First-principles data

Q: What does r²SCAN give for Ta3Mn3SiB2 (space group P-62m)?
A: The net magnetic moment μ is 0.0 μB per atom.

Task: estimate the r²SCAN result for hexagonal Zr5Sb3As (space group P6_3/mcm).
Answer: net magnetic moment μ 0.0 μB per atom

Task: estimate the r2SCAN+D4 result for tetragonal LuLiCl4 (space group I4_1/a).
Answer: formation energy from the elements -2.4 eV/atom

Q: What does r²SCAN give for CaSi(BO3)2 (space group R-3)?
A: The crystal density is 3.27 g/cc, the formation energy with respect to competing phases is 68 meV atom⁻¹ and the energy of cohesion is 6.52 eV/atom.

Q: What does r2SCAN, for the best-conducting or the mean polarisation give for LiRu2As (space group Fm-3m)?
A: The lowest plasmon excitation energy (polarization-averaged or polarized along the best-conducting direction) is 1.89 eV.

Q: What does PET-OMAD-S+D3(BJ) (machine-learned potential) give for a two-dimensional structure of monoclinic BiSb3Te6 (space group Cm) (1 layer)?
A: The cleaving energy is 0.8 J/m^2.

Q: What does GGA-PBEsol give for trigonal GaYN2 (space group P3m1) (-3% biaxial strain in the (0001) plane, other dimensions held)?
A: The avg. NN distance rNN is 1.986 Å, the shortest Y nearest-neighbour distance is 2.120 Å and the longest Y–X distance (X = first-shell neighbor) is 2.269 Å.

Task: estimate the r²SCAN result for tetragonal ordered AlP0.75As0.25 (space group P-4m2).
Answer: CBM effective mass 0.31 mₑ

Measurements on PtMg2 (I4/mcm) find a formation enthalpy of -195.6 kJ/mol (powder, 298 K, solution calorimetry in tin).
Q: What does r2SCAN+rVV10 give for cubic PtMg2 (space group Fm-3m)?
A: The formation energy from the elements is -0.6 eV/atom.

Q: What does PBEsol with Hubbard-I f levels give for orthorhombic IrNiEu (space group Imma)?
A: The calculated band gap in the Hubbard-I approximation (zero or set by a 4f level) is 0.0 eV.

Task: estimate the r²SCAN result for body-centered cubic Nb.
Answer: mean density of states in a window of roughly ±0.2 eV centred on EF 1.452 states/eV per atom and mean carrier speed at the Fermi energy 5.835 10⁵ m/s

Q: What does r²SCAN give for tetragonal Zn2Cu2Y5Ca (space group P4/mmm)?
A: The formation energy from the elements is -0.2 eV/atom.

Task: estimate the SevenNet-l3i5 (machine-learned potential) result for monoclinic AlLa2Cu3O6 (space group C2/m).
Answer: maximum phonon frequency at Γ (simulation cell) 670.4 1/cm

Q: What does linear response in r2SCAN give for tetragonal In3ZnSr (space group I4mm)?
A: The e-ph coupling parameter λ from the r²SCAN meta-GGA is 0.29.

Q: What does DFT-LDA give for CaAgTeF (space group P4/nmm)?
A: The lowest optical phonon frequency at Γ (imaginary shown as negative) is 57.71 1/cm.

Task: estimate the r2SCAN+rVV10 result for rhombohedral Eu2LiNaF6 (space group R-3).
Answer: formation energy from the elements -3.6 eV/atom

Q: What does DD-r2SCANH with spin-orbit coupling give for orthorhombic Ag2GeS3 (space group Cmc2_1)?
A: The DD-r2SCANH minimum direct gap minus fundamental gap is 0.18 eV.

Task: estimate the GGA-PBE result for LiMgPdSb (space group F-43m).
Answer: net magnetic moment μ 0.0 μB per atom

Task: estimate the r2SCAN+rVV10 result for a two-dimensional structure of trigonal Ge3SSeTe (space group P3m1) (2 layers) (remark: doubtful).
Answer: work function Φ 5.9 eV

Q: What does r2SCAN+U give for tetragonal CoNiK2F6 (space group P4/mmm)?
A: The crystal density is 3.91 g/cc and the formation energy with respect to competing phases is 0 meV atom⁻¹.

Task: estimate the GGA-PBE result for NaOCN (space group P21/c).
Answer: bulk modulus B 25 GPa

Q: What does HSE give for orthorhombic NiNa2As2 (space group Cmcm)?
A: The calculated smallest valence-to-conduction band separation at the same k-point is 0.70 eV.

Q: What does GGA-PBE give for orthorhombic Pd3Ti2 (space group Cmcm)?
A: The formation energy from the elements is -0.6 eV/atom.

Q: What does GGA-PBE give for monoclinic WNa3N3 (space group Cc)?
A: The calculated widest gap in the density of states around EF is 1.782 eV and the calculated gap between the highest occupied and lowest unoccupied levels is 1.782 eV.

Task: estimate the r2SCAN+rVV10 result for monoclinic Ti2Rb2O5 (space group C2/m).
Answer: crystal density 3.91 g/cc, formation energy with respect to competing phases -2 meV atom⁻¹ and energy of cohesion 5.81 eV/atom

Q: What does r²SCAN give for tetragonal Ni3Ta (space group I4/mmm)?
A: The crystal density is 12.31 g/cc, the formation energy with respect to competing phases is 40 meV atom⁻¹, the energy of cohesion is 5.78 eV/atom and the density of states at the Fermi energy is 0.43 per eV per atom.

Task: estimate the r²SCAN result for CoSn-type TaN.
Answer: net magnetic moment μ 0.0 μB per atom

Task: estimate the r²SCAN result for orthorhombic Ti3SiC4 (space group Immm).
Answer: net magnetic moment μ 0.0 μB per atom

Task: estimate the r²SCAN result for tetragonal FeLiTe2 (space group I-42d).
Answer: volume per atom 29 Å³/atom

Q: What does r2SCAN+U give for triclinic Cs3NiO6 (space group P-1)?
A: The crystal density is 4.03 g/cc.

Q: What does r²SCAN give for hexagonal Pd6MoTi (space group P6_3/mmc) (remark: the magnetic order is undecided)?
A: The net magnetic moment μ is 0.0 μB per atom.

As measured, MgCdC2O6 (R-3) has a volume of 10.30 Å³/atom (diffraction).
Task: estimate the r2SCANh result for dolomite-type MgCdC2O6.
Answer: volume per atom 10 Å³/atom